Computed values

According to r²SCAN with HSE06 band edges, a VPt3/GaN(0001) Schottky contact (remark: this method failed its lab check) has an electron barrier of 1.37 eV and a hole barrier of 1.78 eV.
According to r2SCAN, rhombohedral InBi2SrO6 (space group R3, rhombohedral) has a hydrostatic bulk modulus of 109 GPa.
According to r2SCAN, PaF4 (space group P-421c) has an energy above hull of 7 meV/atom, a cohesive energy of 6.11 eV/atom, a density of 7.39 g/cm³ and a formation energy with spin-orbit coupling of -4.129 eV/atom. When PaF4 (monoclinic, ZrF4 type, C2/c) is measured, the density is 6.36 g/cm³.
At the r²SCAN with HSE06 band edges level, a barium vacancy in monoclinic BaSi2O5 (8f site at (0.16, 0.45, 0.44), most favorable growth conditions for the defect) (remark: further charges may be stable) shows a formation energy with Fermi level at valence band top (charge -1) of 5.71 eV and a formation energy with Fermi level at valence band top (charge -2) of 8.20 eV.
At the HSE06 level, wolframite WNiO4 (uniaxial strain ∥ [010]: +4.5%) shows a volume of 10.9 Å³/atom. Experiment gives unstrained WNiO4 (P2/c) a volume of 10.65 Å³/atom (diffraction).
At the r²SCAN+U level, monoclinic MnZnLa2O6 (space group C2/m, monoclinic) shows a bulk modulus of 172 GPa.
At the r²SCAN with spin–orbit coupling level, free carriers (electrons) in talc (Mg3Si4O12H2) (space group P-1, triclinic) shows a Seebeck coefficient at 900 K (doping 1e+18 per cm³) of -546 μV/K, a Seebeck coefficient at 900 K (doping 1e+19 per cm³) of -350 μV/K and a Seebeck coefficient at 900 K (doping 1e+20 per cm³) of -166 μV/K.
According to r²SCAN+rVV10, monoclinic Sn4RbS8 (space group C2/m, monoclinic) has a reflectance (450 nm) of 21 %, a reflectance (550 nm) of 17 %, a reflectance (633 nm) of 15 % and a reflectance (650 nm) of 14 %.
According to r2SCAN, Hf3ZrZn2 (space group P4/mmm) (remark: metallic, and in good metals electrons carry most of the heat) has a bulk over shear modulus of 2.16, a longitudinal sound speed of 4.15 km/s, a transverse sound speed of 2.22 km/s, a mean sound speed of 2.48 km/s, a Debye temperature of 274 K and a minimum lattice thermal conductivity of 0.66 W/(m K).
According to r²SCAN+rVV10, tetragonal CuRbPS4 (space group I4/mcm, tetragonal) has a nearest neighbours (P–S) of 2.05 Å, a nearest neighbours (Cu–S) of 2.30 Å and a nearest neighbours (Rb–S) of 3.41 Å.
According to r2SCAN, monoclinic InNb (space group P21/m, monoclinic) has a permittivity at 633 nm (ε1) of 7.7 and a permittivity at 633 nm (ε2) of 24.
According to r2SCAN, orthorhombic NiWB2 (space group Pnma, orthorhombic) has a resistivity times mean free path along worst axis of 22.2 ×10⁻¹⁶ Ω m².
At the r²SCAN+U+rVV10 level, Au2VBr6 (space group C2/c) shows a nearest neighbours (V–Br) of 2.36 Å and a nearest neighbours (Au–Br) of 2.44 Å.
At the r²SCAN+U level, monoclinic RhCoSr3O6 (space group C2/c, monoclinic) shows a site moments (Co) of 2.63 μB and a site moments (Rh) of 0.52 μB.
At the r²SCAN, with independent particles level, trigonal Hf2Sc2C2NCl2 (space group P-3m1, trigonal) (gap: HSE06, wavelength: 193, period: 100, width: 30, height: 150) shows a film's refractive index n at 193 nm of 2.27 and a film's extinction coefficient k at 193 nm of 1.44.
At the r2SCAN level, Cs4U2V2O13 (space group Pmmn) shows an elastic constant (C11) of 83.0 GPa, an elastic constant (C12) of 26.4 GPa, an elastic constant (C13) of 20.0 GPa, an elastic constant (C22) of 65.4 GPa, an elastic constant (C23) of 19.4 GPa and an elastic constant (C33) of 41.0 GPa.